DFT results

At the r2SCAN meta-GGA level, MgHfIrAl (space group F-43m) shows a compression modulus of 157 GPa.
According to r2SCAN meta-GGA, Hf3Pd2Al7 (space group R-3m) has a compression modulus of 139 GPa.
At the r2SCAN meta-GGA level, Zr3Ta2N4 (space group P6_3/mmc) shows a compression modulus of 272 GPa.
According to r2SCAN meta-GGA, Mn6TeO12 (space group R-3) has a compression modulus of 151 GPa.
At the r2SCAN+U level, Na2LiMg(CO3)(PO4) (space group P21/m) shows a compression modulus of 67 GPa.
According to r2SCAN meta-GGA, CaLa2GeO6 (space group R-3) has a compression modulus of 142 GPa.
At the r2SCAN meta-GGA level, ScAl7N8 (space group Cm) shows a compression modulus of 199 GPa.
According to r2SCAN meta-GGA, CaC2-type yttrium dicarbide has a compression modulus of 120 GPa.
According to r2SCAN meta-GGA, lead borophosphate (space group P3_121) has a compression modulus of 102 GPa.
At the r2SCAN meta-GGA level, TiSnO3 (space group I4) shows a compression modulus of 60 GPa. Measurements on TiSnO3 (R-3) find a bulk modulus of 23 GPa (synchrotron powder diffraction in a diamond anvil cell to 19 GPa).
According to PET-OMAD-S (machine-learned potential), Ga4AlP5 (space group I-4m2) has a compression modulus of 79 GPa.
At the DFT (PBEsol) level, Mg3ZnSTeSe2 (space group Amm2) (on the lattice of Cd3ZnSTeSe2) shows a compression modulus of 39 GPa.
According to r2SCAN meta-GGA, Ag6ZnSn (space group Amm2) has a compression modulus of 94 GPa.
At the HSE06 hybrid DFT level, Ca3MgC (space group Pm-3m) shows a compression modulus of 38 GPa.
At the PET-OMAD-S (machine-learned potential) level, TiCuAl6 (space group Cmmm) shows a compression modulus of 89 GPa.
At the PET-OMat-S (machine-learned potential) level, Ta2Fe2MoNi (space group C2/m) shows a compression modulus of 200 GPa.
At the r2SCAN meta-GGA level, YSc2Rh (space group Pnma) shows a compression modulus of 70 GPa.
At the r2SCAN+rVV10 level, PtSnF6 (space group C2/m) shows a compression modulus of 38 GPa.
At the r2SCAN+U+rVV10 level, C12H18MnO14S2 (space group P-1) shows a compression modulus of 21 GPa.
At the r2SCAN meta-GGA level, Mn7PdN2 (space group P4/mmm) shows a compression modulus of 134 GPa.
According to r2SCAN meta-GGA, Ba3Pt7Au2 (space group R-3m) has a compression modulus of 124 GPa.
According to r2SCAN meta-GGA, Ir5Ge7 (space group I4mm) has a compression modulus of 188 GPa.
According to r2SCAN meta-GGA, tusionite (MnSn(BO3)2) has a compression modulus of 155 GPa.
According to r2SCAN meta-GGA, Cs2Se2O7 (space group P21) has a compression modulus of 18 GPa.
At the r2SCAN meta-GGA level, Ca2C3 (space group I-43d) shows a compression modulus of 72 GPa. As measured, Ca2C3 (monoclinic C2/m) has a bulk modulus of 84 GPa (synchrotron powder XRD on decompression).
According to HSE06 hybrid DFT, NaRa2O6Br (space group Fm-3m) has a compression modulus of 83 GPa.
According to r2SCAN meta-GGA, Li13P4N10Br3 (space group Fm-3m) has a compression modulus of 69 GPa.
According to DFT (PBEsol), zinc-blende BP (space group F-43m) has a compression modulus of 169 GPa. Experiment gives BP (F-43m) a bulk modulus of 173 GPa (zinc blende, elastic measurements).
At the r2SCAN meta-GGA level, La5CuPb3 (space group P63/mcm) shows a compression modulus of 49 GPa.
According to r2SCAN+D3(BJ), Bi2SSe2 (space group R3m) has a compression modulus of 35 GPa.
At the r2SCAN+U level, NaCu2ScF8 (space group P4/mcc) shows a compression modulus of 84 GPa.
At the PET-OMat-S+D3(BJ) (machine-learned potential) level, TiSeHI (space group R3m) shows a compression modulus of 55 GPa.